First-principles data

BiMnIrO6 (P42nm) by r²SCAN+U -> volume 11.8 Å³ per atom
trigonal strontium closo-dodecaborate (P31c) by r2SCAN -> rms displacement along one axis at 298 K (Sr) 0.123 Å, rms displacement along one axis at 298 K (B) 0.122 Å, rms displacement along one axis at 298 K (H) 0.181 Å
Li4HF3 (Pm-3m), +1.5% shear strain between [110] and [001] by r²SCAN+D4 -> energy relative to the unstrained cell 0.352 meV/atom, shear stress 0.951 GPa
cubic IrNi7 (Fm-3m) by WC -> net magnetic moment 0.50 μB per atom
orthorhombic magnesium orthogermanate (Cmc21), at 5 GPa by r²SCAN+D3(BJ) -> lowest optical phonon at the zone centre (negative if imaginary) 76.21 cm⁻¹, mean electronic relative permittivity 3.354, long-wavelength refractive index (mean over directions) 1.831 [observed: Mg2GeO4 (Fd-3m) at ambient pressure: refractive index 1.769 (powder, at 589 nm, grain immersion in white light)]
HfO2–RhSi interface by r2SCAN (remark: a learned potential made the glass) -> work function of the parted electrode 4.71 eV, unrelaxed work of separation 1.39 J/m²
tetragonal Ba2AuSb (P4/mmm) by vdW-DF3-opt1 -> volume 33.8 Å³ per atom
Ni3In2Se2 shandite by r2SCAN -> volume 17.1 Å³ per atom
orthorhombic YZnGa (Imm2) by PET-OMAD-S (machine-learned potential) -> formation energy -0.62 eV per atom
Ga2GeSe (I-42d) by r²SCAN with spin–orbit coupling -> valence split off energy 0.27 eV, valence spin splitting 0.00 meV, valence spin splitting coefficient α 0.09 eV Å, conduction spin splitting 0.00 meV, conduction spin splitting coefficient α 0.08 eV Å
cubic Ra2PuAmO6 (Fm-3m) by r2SCAN -> mean electron effective mass 6.10 electron masses
orthorhombic Ti2FeSn3 (Cmmm) by r2SCAN (remark: not the ground state; doubtful) -> net magnetic moment 0.14 μB per atom
cubic Cs2TcBr6 (Fm-3m) by r²SCAN+rVV10 -> distance to the next valence band of its spin 0.00 eV
amorphous Ge19As17S33Se31 by r²SCAN+rVV10 (remark: a learned potential made the glass) -> density 3.56 g/cm³
Mg2MnRuAl2 (Cmmm) by HSE06 (remark: doubtful) -> volume 19.3 Å³ per atom
Sc4Si2C (C2/m) by r2SCAN -> states at the Fermi level per eV per atom of its element (Sc 3d) 0.57, states at the Fermi level per eV per atom of its element (Si 3p) 0.15, states at the Fermi level per eV per atom of its element (C 2p) 0.097
monoclinic Cu2Au2Zn (C2/m) by r2SCAN -> nearest neighbours (Au–Zn) 2.64 Å, nearest neighbours (Cu–Au) 2.65 Å
orthorhombic SrCe2O4 (Pnma) by HSE06 -> calculated least direct gap 2.12 eV, calculated band gap with spin-orbit coupling 2.00 eV
monoclinic La8Cu2Al (C2/m) by r2SCAN -> field gradient Vzz (Cu) -3.29 ×10²¹ V/m², field gradient's asymmetry (Cu) 0.60, quadrupole coupling size (Cu) 17.5 MHz, highest NQR line (Cu) 9.28 MHz, field gradient Vzz (Al) -1.36 ×10²¹ V/m², field gradient's asymmetry (Al) 0.49
trigonal NaLiZnSe2 (P3m1) by HSE06 -> calculated smallest direct gap 2.210 eV, hole mass (harmonic mean over directions) 0.560 m_e
Ta3Te4S2 (C2/m) by r²SCAN+rVV10 -> elastic constant (C46) 16.8 GPa
hexagonal Zr5Ir3B (P63/mcm) by PBEsol -> density 11.17 g/cm³, energy above competing phases 139 meV/atom, states at Fermi level 1.02 per eV per atom
tetragonal K2CeNb5O15 (P4/mbm) by r²SCAN+U -> mean Bader charge (K) 0.88 e, mean Bader charge (Ce) 2.20 e, mean Bader charge (Nb) 2.92 e, mean Bader charge (O) -1.24 e
tetragonal LaY7Pd40Sn8 (I4/mmm) by r2SCAN -> formation energy -0.71 eV per atom